r²SCAN predicts that RbCO₂F [#11] has a zz component of the O electric-field-gradient tensor in its principal axis system of -11.9 ×10²¹ V/m², an O quadrupolar asymmetry parameter η_Q of 0.72, a magnitude of e²qQ/h at the O site of 7.35 MHz, a maximum oxygen nuclear quadrupole resonance (NQR) frequency of 2.04 MHz, a zz component of the F electric-field-gradient tensor in its principal axis system of 21.3 ×10²¹ V/m² and a F quadrupolar asymmetry parameter η_Q of 0.27.
r2SCAN+U predicts that Mn₃Fe₂Nb(PO₄)₆ [#1] has a magnetic moment of 0.0 μB/atom.
r2SCAN+rVV10 gives C8H8O4F2 [P-1] a modulus of rigidity (G) of 8.7 GPa, a Young modulus of 22.3 GPa, a Poisson's ratio ν of 0.28, a ρ_calc of 1.74 g/cm^3, a bulk modulus under hydrostatic loading of 15.7 GPa and a universal anisotropic index of 4.9.
r2SCAN+rVV10 gives C2/m TaSb2(10-1) on Pm-3m LiTl(110) an ideal work of separation (W_sep) of 1.05 J/m², a shortest nearest-neighbor distance across the interface of 2.66 angstrom and a contact potential difference Φ(TaSb₂) − Φ(LiTl) of 1.28 eV.
r²SCAN predicts that Ga4SnO7 [Pmn21] has a shortest Ga–O distance of 1.78 angstrom and a shortest Sn–O distance of 2.18 angstrom.
r²SCAN gives Pr3Y2Pt3 [P63/mcm] a volume of 26 Å^3/atom.
r²SCAN predicts that La₂ScCrSe₆ [#14] has an electron density-of-states effective mass of 0.57 m₀, an effective DOS N_c (T = 300 K) of 1.1e+19 cm^-3, a CB1–CB2 separation within the CBM spin channel of 0.03 eV, a separation between the spin-up and spin-down conduction band minima of 0.77 eV, a hole mass of 0.51 m₀ and a hole DOS mass m_dh of 0.47 m₀.
r2SCAN+U predicts that Na3CrF6 [P21/c] has a volume of 12 Å^3/atom. In the lab, it shows a volume of 12.39 Å³/atom (diffraction).
HSE06 gives a substitutional Pt impurity complexed with an interstitial F atom in diamond cubic Si (remark: at or just beyond a band edge in HSE06) a charge-state transition level (-/2-) referenced to the VBM of 1.24 eV and a charge-state transition level (-/2-) under the CBM of -0.10 eV.
r²SCAN predicts that Ca₄Au₃As [#139] has a magnitude of e²qQ/h at the As site of 17.6 MHz and a maximum arsenic nuclear quadrupole resonance (NQR) frequency of 8.78 MHz.
r²SCAN gives SrRuGa₆ [#123] a zz component of the Sr electric-field-gradient tensor in its principal axis system of 4.08 ×10²¹ V/m², a Sr quadrupolar asymmetry parameter η_Q of 0.00, a magnitude of e²qQ/h at the Sr site of 30.1 MHz, a maximum strontium nuclear quadrupole resonance (NQR) frequency of 5.02 MHz, a zz component of the Ru electric-field-gradient tensor in its principal axis system of 1.14 ×10²¹ V/m² and a Ru quadrupolar asymmetry parameter η_Q of 0.00.
r²SCAN gives DyMnGa [P-62m] a modulus of rigidity (G) of 53.0 GPa, a Young modulus of 129 GPa, a Poisson's ratio ν of 0.21, a ρ_calc of 7.81 g/cm^3, a bulk modulus under hydrostatic loading of 75.0 GPa and a universal anisotropic index of 0.41.
r²SCAN predicts that Li₄RhO₄ [#2] has a m*_h (26° off [10−1]) of 2.2 m₀ and a m*_h (12° off [101]) of 4.6 m₀.
r2SCAN+rVV10 gives amorphous Hf49Zr29Al22 oxide (remark: a learned potential made the glass; this method failed its lab check; its conductivities tend to be low) a harmonic (Allen-Feldman) thermal conductivity at 100 K of 0.396 W/m-K, a harmonic (Allen-Feldman) thermal conductivity at 150 K of 0.570 W/m-K, a harmonic (Allen-Feldman) thermal conductivity at 200 K of 0.704 W/m-K, a harmonic (Allen-Feldman) thermal conductivity at 250 K of 0.803 W/m-K, a harmonic (Allen-Feldman) thermal conductivity at 400 K of 0.966 W/m-K and a harmonic (Allen-Feldman) thermal conductivity at 500 K of 1.02 W/m-K.
r²SCAN predicts that SnRuSbO₆ [#102] (evaluated at temperature T = 600 K) has a cubic anharmonicity of the forces at classical thermal amplitudes as a percentage of the harmonic term of 19, a four-phonon share of heat-carrying phonon scattering in per cent of 7 and a 100 × κ_C/(κ_P + κ_C) of 4.
r²SCAN predicts that Sc4Rh5Ga [P4/mmm] has a C11 of 252 GPa, a C12 of 121 GPa, a C13 of 105 GPa, a C33 of 276 GPa, a C44 of 62.0 GPa and a C66 of 70.3 GPa.